DFT results

- monoclinic Sr(OH)₂·2H₂O in Cm: r2SCAN+rVV10 density 2.66 g/cc, energy above the convex hull of competing phases 40 meV atom⁻¹, cohesive energy (E_coh) 3.96 eV/atom
- tetragonal V₂Sr₃H₂O₅ in I4/mmm: r2SCAN site magnetic moment (max.) 1.35 μ_B, μ_0M_s 0.00 T, absolute value of the spin polarization at EF 0.0 %
- monoclinic SnTi₂ZrS₈ in P2, ultrathin sheet, layer count 2: rev-vdW-DF2 mean NN distance 2.434 Å, distance between the outermost atomic planes 8.766 Å, mean interlayer spacing ⟨d⟩ 5.788 Å
- cubic Li₈SeS₃ in Pm3̄m: PET-OMAD-S (machine-learned potential) Voigt–Reuss–Hill shear modulus 29.67 GPa, Young's modulus E in the Hill approximation 70.85 GPa, Γ-point frequency of the computational cell's topmost phonon branch 495.2 cm⁻¹, mixing enthalpy with respect to Fm3̄m Li₂S and Fm3̄m Li₂Se 4.686 meV atom⁻¹, ν (Hill average) 0.194, polycrystalline longitudinal sound velocity 6.189 km/s
- Pb2SnS3 in I4/mmm: PBEsol frequency of the lowest Γ-point optical mode (negative values denote imaginary frequencies) -45.37 cm⁻¹
- orthorhombic InCdMgLi in Pmn2₁: r2SCAN solar-weighted absorptance of a planar surface 24 %, localized surface plasmon resonance quality factor −ε1/ε2 at 250 nm 2.64, reflectivity at 250 nm 77 %, T_vis (daylight, 10 nm thick film) 17 %, polarised reflectance contrast ΔR at 250 nm 0 points, ωp,mid/ωp,max (principal values) 0.89
- ZrTiN2 in P4/mmm: PBEsol near-Fermi-level density of states (DOS, window half-width ≈ 0.4 eV) 0.407 states/eV per atom, Voigt–Reuss–Hill shear modulus 172.7 GPa, Young's modulus E in the Hill approximation 428.9 GPa, Γ-point frequency of the computational cell's topmost phonon branch 580.6 cm⁻¹, mixing enthalpy with respect to Fm3̄m TiN and Fm3̄m ZrN 82.47 meV atom⁻¹, ν (Hill average) 0.242
- hexagonal ZrHfN₂ in P6̄m2: PBE near-Fermi-level density of states (DOS, window half-width ≈ 0.2 eV) 0.271 states/eV per atom
- monoclinic Pd₈GeSi₇ in Pm: PET-OMat-S (machine-learned potential) frequency of the lowest Γ-point optical mode (negative values denote imaginary frequencies) 65.42 cm⁻¹
- Cs2ScAgCl6 in P4/mmm, P4/mmm order with 67% unlike pairs: CHGNet 0.3.0+D3(BJ) (machine-learned potential) average volume per atom 29.1 A^3/atom
- AlBP2 in R3m, +2% uniaxial strain along [11-20]: PBEsol strain averaged over the two transverse directions -0.372 %
- monoclinic KHSeO₄ in P2₁/c: r2SCAN+rVV10 density 3.03 g/cc, energy above the convex hull of competing phases 16 meV atom⁻¹, cohesive energy (E_coh) 3.69 eV/atom
- hexagonal potassium chromite in P6₃/mmc: r2SCAN+U magnetization M 0.00 μB/atom
- beta-cristobalite silicon(IV) oxide in I4̄2d: PBEsol frequency of the lowest Γ-point optical mode (negative values denote imaginary frequencies) 125.1 cm⁻¹
- tetragonal Bi₂Zn₂Na in I4/mmm: r2SCAN+rVV10 density 7.26 g/cc, energy above the convex hull of competing phases 52 meV atom⁻¹, cohesive energy (E_coh) 2.04 eV/atom, DOS(EF) 0.19 per eV per atom
- hexagonal CuSrP in P6₃/mmc: HSE06 calculated electronic band gap 0.36 eV
- delta-titanium(II) hydride in Fm3̄m, 3 GPa: r2SCAN near-Fermi-level density of states (DOS, window half-width ≈ 0.2 eV) 0.544 states/eV per atom, avg. Fermi velocity vF 1.994 10⁵ m/s
- tetragonal Al₂BP₃ in I4̄m2, uniaxially strained by -1% along [100]: HSE06 calculated electronic band gap 1.53 eV
- cubic Ti₂AgS₄ in Fd3̄m: r2SCAN average volume per atom 19.6 A^3/atom
- tetragonal Hg₂Mg in I4/mmm: PBEsol phonon-limited TCR at 300 K 0.34 % per K
- orthorhombic VCrTe₂I in Pnma: r2SCAN+rVV10 average volume per atom 27.4 A^3/atom
- ZnGaGeP3 in Cm: HSE06 calculated direct band gap 1.49 eV, density 4.11 g/cc, energy above the convex hull of competing phases 16 meV atom⁻¹
- tetragonal manganese(II) hydride in I4/mmm, transition: Curie: PBE force theorem θCW (magnetic force theorem) 1340 K, spin-wave bandwidth (magnetic force theorem) 570 meV, spin-wave stiffness constant (magnetic force theorem) 410 meV Å²
- Sr2CoSeO6 in Fm-3m: HSE06 calculated electronic band gap 2.13 eV
- trigonal nickel(III) fluoride in P312, double counting: following, kelvin: 600: PBEsol+DMFT at 600 K with no U on the anions, paramagnetic Eg (DMFT, paramagnetic) 1.3 eV, maximum persistent local magnetic moment along one axis in the paramagnetic state (DMFT) 1.8 μ_B, largest instantaneous local magnetic moment along one axis from DMFT 1.84 μ_B
- rhombohedral Rh₃Y₂Ge in R3̄m: r2SCAN+rVV10 density 8.86 g/cc, energy above the convex hull of competing phases -17 meV atom⁻¹, cohesive energy (E_coh) 5.97 eV/atom, DOS(EF) 0.53 per eV per atom
- 3C-SiC in F-43m, at 10 GPa: PW91 mean high-frequency relative permittivity 6.850, static refractive index n(0) averaged over directions 2.617, signed birefringence (nε − nω) 0.000; vs expt.: SiC (3C, F-43m) at ambient pressure: electronic permittivity = 6.52 (index squared extrapolated to zero photon energy, refractive index extrapolation); SiC (cubic, F-43m) at ambient pressure: refractive index = 2.65 (at 589 nm); SiC (hexagonal (synthetic moissanite), P63mc) at ambient pressure: size of the birefringence = 0.043 (single crystal, at 589 nm)
- rhombohedral Pb₂Hg₂TmNa₃ in R3m: a learned potential, Reuss's bound at 300 K, on a structure that the potential relaxed and DFT didn't Reuss bulk modulus at 300 K from a machine-learning interatomic potential 29.3 GPa
- rhombohedral MnPbI₄ in R3̄m: r2SCAN+rVV10 density 5.67 g/cc, energy above the convex hull of competing phases 26 meV atom⁻¹, cohesive energy (E_coh) 2.81 eV/atom
- orthorhombic Ba₃AsBr₃ in Pmmm: r2SCAN+rVV10 density 4.20 g/cc, cohesive energy (E_coh) 4.16 eV/atom
- monoclinic GaFeCu₂S₄ in C2: r2SCAN+rVV10 E_form -0.62 eV/atom
- γ-CuBr in F-43m, at 2 GPa: PBE average volume per atom 22.5 A^3/atom; vs expt.: CuBr (F-43m) at ambient pressure: volume = 23.09 Å³/atom (diffraction)